1. K2TaBr6 [Fm-3m]: r²SCAN density of states within about 0.2 eV of the Fermi level 0.965 states/eV per atom, shear modulus (Hill average) 7.44 GPa, Young's modulus (Hill average) 19.20 GPa, elastic constant C11 21.58 GPa, elastic constant C12 12.07 GPa, elastic constant C44 10.05 GPa
2. TlOsTaO₆ [Cm]: r²SCAN Curie Weiss temperature -192 K
3. Y3MoC3 [Cmcm]: PET-MAD-S 1.6 (machine-learned potential) shear modulus (Hill average) 50.71 GPa, Young's modulus (Hill average) 130.4 GPa, Poisson's ratio (Hill average) 0.285
4. CaP₇ [P2₁/c]: r²SCAN shear modulus 28.3 GPa, Young's modulus 70.3 GPa, Poisson ratio 0.24, density 2.59 g/cm³, hydrostatic bulk modulus 43.3 GPa, universal anisotropy index 1.5
5. crystalline Ir3Ta on amorphous ZrO2 with 4.5 O/nm² between them: r²SCAN with HSE06 band edges (remark: a learned potential made the glass; doubtful) hole barrier 2.885 eV
6. Th₂AlH₄ [I4/mcm]: r²SCAN states at the Fermi level per eV per atom of its element (Th 6d) 0.33, states at the Fermi level per eV per atom of its element (Th 5f) 0.22, states at the Fermi level per eV per atom of its element (Al 3p) 0.25, states at the Fermi level per eV per atom of its element (H 1s) 0.011
7. Lu₂CuFeO₅ [P-6m2]: r²SCAN+U energy of formation -2.71 eV per atom
8. CaRuCuGe₂ [I-4m2]: r²SCAN nearest neighbours (Cu–Ge) 2.44 Å, nearest neighbours (Ru–Ge) 2.44 Å, nearest neighbours (Ca–Ge) 3.16 Å
9. rock-salt NaBr [Fm-3m]: PBEsol volume 26.1 Å³ per atom [observed: volume 26.65 Å³/atom (305 K, diffraction)]
10. Dy₂CO [R-3m]: r²SCAN bulk modulus 143 GPa
11. C₈H₁₂O₄ [P-1], at 8 GPa: HSE06+D3(BJ) calculated smallest direct gap 4.859 eV, hole mass (harmonic mean over directions) 1.780 m_e
12. Sc5Co2Ge [I4/mcm]: r²SCAN field gradient Vzz (Co) 4.27 ×10²¹ V/m², field gradient's asymmetry (Co) 0.36, quadrupole coupling size (Co) 43.4 MHz, highest NQR line (Co) 9.18 MHz, field gradient Vzz (Ge) 4.10 ×10²¹ V/m², field gradient's asymmetry (Ge) 0.14